Simulation summary

Q: What does GGA-PBEsol give for monoclinic Sc4PSeS2 [P2/m, No. 10]?
A: The E_f is -1.84 eV/atom.

Task: estimate the r²SCAN result for monoclinic Ti-Pd-Zn compound Ti2PdZn8 [C2/m, No. 12].
Answer: plasma frequency 3.30 eV, square root of the mean-square Fermi velocity 4.06 ×10⁵ m/s, ρ_0λ product 19.7 ×10⁻¹⁶ Ω m², minimum plasma energy ħω_p 2.45 eV, largest intraband plasma frequency 4.29 eV and best-axis ρλ 11.8 ×10⁻¹⁶ Ω m²

Q: What does r2SCAN+rVV10 give for rhombohedral KAg3VTe4 (potassium silver vanadium telluride) [R3m, No. 160]?
A: The modulus of the V atomic spin moment with SO coupling is 1.45 Bohr magnetons and the net spin moment μ_S from a spin-orbit calculation is 1.03 μB per formula unit.

Task: estimate the r²SCAN result for tetragonal LaRh2GaGe (lanthanum rhodium gallium germanide) [I4mm, No. 107].
Answer: ε_2 at 0.5 eV excluding the intraband (Drude) term 26, ε_2 at 0.75 eV excluding the intraband (Drude) term 32, ε_2 at 1 eV excluding the intraband (Drude) term 33, ε_2 at 1.25 eV excluding the intraband (Drude) term 23, ε_2 at 1.5 eV excluding the intraband (Drude) term 17 and ε_2 at 2 eV excluding the intraband (Drude) term 14

Task: estimate the r²SCAN result for CaSi2O5 [P-1].
Answer: specific heat capacity at 300 K 0.731 J/(g K)

Q: What does r²SCAN give for tetragonal Ca2IrCuN (calcium iridium copper nitride) [P4/mmm, No. 123]?
A: The ε_2 at 0.5 eV excluding the intraband (Drude) term is 16, the ε_2 at 0.75 eV excluding the intraband (Drude) term is 10, the ε_2 at 1 eV excluding the intraband (Drude) term is 15, the ε_2 at 1.25 eV excluding the intraband (Drude) term is 24, the ε_2 at 1.5 eV excluding the intraband (Drude) term is 17 and the ε_2 at 2 eV excluding the intraband (Drude) term is 12.

Task: estimate the r²SCAN result for hexagonal HfRhGe (hafnium rhodium germanide) [P-62m, No. 189] (remark: metallic, and in good metals electrons carry most of the heat).
Answer: bulk-to-shear modulus ratio 2.35, compressional wave velocity 5.01 km/s, speed of sound (transverse waves) 2.61 km/s, average elastic wave velocity v_m 2.92 km/s, Debye temperature (Θ_D) 343 K and amorphous limit of the lattice thermal conductivity 0.89 W/m·K
Experiment gives it a Debye temperature of 310 K (single crystal, calorimetric, low-temperature specific heat in 1 T).

Task: estimate the r²SCAN result for orthorhombic Ca-Pt-Al compound CaPtAl4 [Cmcm, No. 63].
Answer: R at λ = 450 nm 58 %, R at λ = 550 nm 59 %, R at λ = 633 nm 60 % and R at λ = 650 nm 60 %

Q: What does r²SCAN give for melt-quenched amorphous Ni0.81P0.19 (remark: a learned potential made the glass; this method failed its lab check)?
A: The lattice thermal conductivity at 300 K is 0.94 W/m·K.

Q: What does LDA (VWN) give for tetragonal Eu-Ni-Ga compound EuNiGa6 [P4/mmm, No. 123] (remark: doubtful)?
A: The spin polarisation near the Fermi level is 27.22 %.

Task: estimate the r²SCAN result for Ag2FeGeSe4 [Pmn21] (at 300 K).
Answer: cubic force at classical thermal amplitudes (% of harmonic) 24, percent 4-phonon contribution to τ⁻¹ of heat-carrying phonons 21 and coherences' conductivity κ_C as a percentage of total lattice thermal conductivity 13

Task: estimate the r2SCAN + SOC result for orthorhombic Fe-Co-Ir compound FeCo14Ir [Amm2, No. 38].
Answer: local orbital moment on Fe for spin quantisation along the c axis 0.067 Bohr magnetons, local orbital moment on Ir for spin quantisation along the c axis 0.061 Bohr magnetons, Fe orbital magnetic moment (spin quantization axis along a) 0.059 Bohr magnetons and Ir orbital magnetic moment (spin quantization axis along a) 0.052 Bohr magnetons

Task: estimate the r²SCAN result for rhombohedral Na-Tc-Pb compound Na2TcPb [R3m, No. 160].
Answer: average volume per atom 25.8 Å³/atom

Task: estimate the HSE result for Ca6Si2NH [P21/c].
Answer: calculated bandgap energy 1.36 eV

Q: What does LDA give for hexagonal MgVN2 (magnesium vanadium nitride) [P6_3/mmc, No. 194] (at the lattice parameters of MgMoN2)?
A: The D(E) averaged from about 0.2 eV below to about 0.2 eV above E_F is 0.533 states/eV per atom, the spin polarisation near the Fermi level is -22.03 % and the maximum local spin moment is 0.445 Bohr magnetons.

Task: estimate the r²SCAN result for monoclinic silver pyrosilicate [P2/c, No. 13] (+3% axial strain in the [010] direction).
Answer: cell length a 7.880 Å, lattice constant b 5.446 Å, c-axis length 10.49 Å, ρ 6.635 g/cm3, mean NN distance 1.875 Å and d_min(Ag–first shell) 2.173 Å
Measurements on unstrained Ag6Si2O7 (monoclinic, P2/c) find a density of 6.58 g/cm³ (single crystal).

Task: estimate the r²SCAN result for orthorhombic MoIn2TeO8 [Cmmm, No. 65].
Answer: elastic shear modulus 82.3 GPa, elastic modulus 206 GPa, lateral contraction ratio ν 0.25, ρ 6.50 g/cm3, hydrostatic bulk modulus 134 GPa and elastic anisotropy index Aᵁ 2.3

Task: estimate the r2SCAN + SOC result for free carriers (electrons) in orthorhombic MgCdTe2 (magnesium cadmium telluride) [Pmc2_1, No. 26].
Answer: Seebeck coefficient at 900 K and a carrier concentration of 1e+18 cm⁻³ -416 μV K⁻¹, Seebeck coefficient at 900 K and a carrier concentration of 1e+19 cm⁻³ -228 μV K⁻¹ and Seebeck coefficient at 900 K and a carrier concentration of 1e+20 cm⁻³ -109 μV K⁻¹

Task: estimate the r²SCAN result for tetragonal KBa2Ta3O10 (potassium barium tantalum oxide) [P4/mmm, No. 123].
Answer: E_f -3.15 eV/atom

Q: What does PET-OMat-S (machine-learned potential) give for hexagonal Ta2ZrN3 (tantalum zirconium nitride) [P-62c, No. 190] (remark: without LO-TO splitting)?
A: The maximum zone-center phonon frequency (no LO-TO splitting) is 644 1/cm.

Q: What does r²SCAN give for Zr3TiC2Sb2 [P3m1]?
A: The absorption cross section per unit volume of a small sphere in water from 400 to 700 nm is 17 μm²/μm³ and the absorption cross section per unit volume of a small sphere in water from 700 to 1350 nm is 5.4 μm²/μm³.

Q: What does r2SCAN+rVV10 give for a ZrSe3/PdSe2 van der Waals heterostructure?
A: The interlayer adhesion energy is 15.37 meV/Å^2, the interlayer distance is 3.359 Å and the interface dipole is -0.067 eV.

Q: What does r2SCAN + SOC give for hole-type charge carriers in monoclinic yttrium metaphosphate [Cc, No. 9] (remark: The holes are so heavy that they may hop rather than move in bands, which the calculation assumes)?
A: The Seebeck coefficient at 300 K and a carrier concentration of 1e+18 cm⁻³ is 740 μV K⁻¹, the Seebeck coefficient at 300 K and a carrier concentration of 1e+19 cm⁻³ is 542 μV K⁻¹, the Seebeck coefficient at 300 K and a carrier concentration of 1e+20 cm⁻³ is 344 μV K⁻¹ and the Seebeck coefficient at 300 K and a carrier concentration of 1e+21 cm⁻³ is 147 μV K⁻¹.

Task: estimate the r²SCAN result for orthorhombic Zr-Ta-Mo compound ZrTaMo [Imma, No. 74].
Answer: average volume per atom 19.2 Å³/atom

Task: estimate the r²SCAN result for orthorhombic Zr6PtC4 (zirconium platinum carbide) [Cmcm, No. 63].
Answer: ε_2 at 0.5 eV excluding the intraband (Drude) term 51, ε_2 at 0.75 eV excluding the intraband (Drude) term 47, ε_2 at 1 eV excluding the intraband (Drude) term 39, ε_2 at 1.25 eV excluding the intraband (Drude) term 26, ε_2 at 1.5 eV excluding the intraband (Drude) term 21 and ε_2 at 2 eV excluding the intraband (Drude) term 12

Task: estimate the r²SCAN result for orthorhombic Mg-Pt-Ga compound Mg6Pt2Ga [Immm, No. 71].
Answer: R at λ = 450 nm 69 %, R at λ = 550 nm 76 %, R at λ = 633 nm 76 % and R at λ = 650 nm 76 %

Task: estimate the r²SCAN result for CaTeF6 [C2/m].
Answer: electron mass parallel to the b-axis 1.4 m_e, electron effective mass at 3° from the c axis 1.6 m_e and CB effective mass m_e* at 3° from the a* direction 1.8 m_e

Task: estimate the r2SCAN+rVV10 result for Na2Ga3Sb3 [Pnma].
Answer: hole mass along the a-axis 0.21 m_e, m*_h,∥c 0.29 m_e and m*_h,b 0.70 m_e

Q: What does r²SCAN give for stillwellite-type lead borophosphate (+2.4% equibiaxial strain in (10-10), other strain components zero)?
A: The strong optical absorption onset E_onset at 10 μm⁻¹ is 5.346 eV, the reflectivity R(λ = 589 nm) is 9.231 %, the refractive index at a wavelength of 589 nm is 1.873, the k at 589 nm is 0.000, the refractive index at a wavelength of 193 nm is 2.528 and the k at 193 nm is 0.534.

Task: estimate the r2SCAN+rVV10 with HSE06 band edges result for cubic Sc2O3(100) on top of anti-Ruddlesden-Popper Ca4P2O(001).
Answer: E_v(Sc2O3) - E_v(Ca4P2O) -3.60 eV and E_c(Sc2O3) - E_c(Ca4P2O) 0.05 eV

Task: estimate the r²SCAN result for CaAuIn4 [Pmma].
Answer: unscreened free-carrier plasma energy ħω_p 4.93 eV, lowest principal unscreened plasma frequency 4.51 eV, lowest plasmon excitation energy 11.00 eV, plasmonic quality factor −ε_1/ε_2 at 633 nm 0.56, total solar absorptance of an opaque surface 25 % and VLT (10 nm film) 17 %

Q: What does r²SCAN give for rhombohedral Zn2AuInO4 (zinc gold indium oxide) [R3m, No. 160]?
A: The ρ is 7.95 g/cm3, the decomposition energy ΔE_d (compound minus competing phases) is 10 meV atom⁻¹ and the cohesive energy (E_coh) is 3.92 eV/atom.